First-principles data

We ran WC on Fe2CoNi4W (P4/mmm) (1 + 1 superlattice) (remark: doubtful: it includes the strain energy of another functional's geometry) and found that its enthalpy of formation is 0.0 eV/atom.
When Ga4SnSe7 (Pc) is calculated with rev-vdW-DF2, the enthalpy of formation is -0.6 eV/atom.
When α-GaO(OH) (#62) is calculated with r²SCAN, the enthalpy of formation is -1.7 eV/atom. Measurements on it find a formation enthalpy of -705.1 kJ/mol (powder, from solubility measurements and heat-capacity entropy).
When Nb5Se2 (niobium selenide) (#139) is calculated with r2SCAN+rVV10, the enthalpy of formation is -0.5 eV/atom.
We ran r2SCAN+rVV10 on C4H6Cl4N2Te (#2) and found that its enthalpy of formation is -0.3 eV/atom.
We ran r²SCAN on Y4Sn2C (I4/mmm) and found that its enthalpy of formation is -0.8 eV/atom.
When YNiHgSi2 (I-4m2) is calculated with mBEEF, the enthalpy of formation is -0.4 eV/atom.
We ran r²SCAN on Cs2LiMnI6 (cesium lithium manganese iodide) (#164) and found that its enthalpy of formation is -1.4 eV/atom.